Simulation summary

| Compound | Symmetry | Method | Remark | Result | lab value |
|---|---|---|---|---|---|
| C2H9NO6P2 | P-1, #2 | r2SCAN and r2SCAN+rVV10 | has imaginary modes | electronic permittivity 2.53; refractive index 1.59; birefringence 0.035; reflectance below the gap 0.052; electronic polarisability 14.0 Å³ per formula unit; highest polar longitudinal frequency 3417 cm-1 | - |
| 24R-SiC | R3m | HSE06 | - | electronic permittivity 6.44; refractive index 2.54; birefringence 0.026; reflectance below the gap 0.189; electronic polarisability 3.18 Å³ per formula unit | SiC (24-layer polytype, R3m): size of the birefringence 0.0369 (doped, at 584 nm, interference fringes in a prism); SiC (P63mc): refractive index 2.68 (single crystal, single value for birefringent crystal); SiC (phase not stated): electronic permittivity 6.7 (table mostly at 300 K) |
| V3TlO8 | P21/m, #11 | HSE06 | - | electronic permittivity 4.52; refractive index 2.13; birefringence 0.285; reflectance below the gap 0.130; electronic polarisability 21.1 Å³ per formula unit | - |
| InBi3O7 | C2221, #20 | r2SCAN | has imaginary modes | electronic permittivity 25.9; refractive index 5.09; birefringence 4.239; reflectance below the gap 0.451; electronic polarisability 33.9 Å³ per formula unit; highest polar longitudinal frequency 632 cm-1 | - |
| BaCo2(PO4)2·H2O | C2 | HSE06 | - | electronic permittivity 2.85; refractive index 1.69; birefringence 0.023; reflectance below the gap 0.065; electronic polarisability 17.1 Å³ per formula unit | - |
| Cu2CaSrF8 | I-4, #82 | HSE06 | - | electronic permittivity 2.24; refractive index 1.50; birefringence 0.049; reflectance below the gap 0.040; electronic polarisability 11.3 Å³ per formula unit | - |
| Li2U3O15P2 | I41/amd, #141 | HSE06 | - | electronic permittivity 2.89; refractive index 1.70; birefringence 0.091; reflectance below the gap 0.067; electronic polarisability 29.7 Å³ per formula unit | - |
| Al2La2GeS8 | Cmc21, #36 | r2SCAN | - | electronic permittivity 5.93; ionic permittivity 7.81; refractive index 2.44; birefringence 0.073; reflectance below the gap 0.175; electronic polarisability 44.1 Å³ per formula unit | - |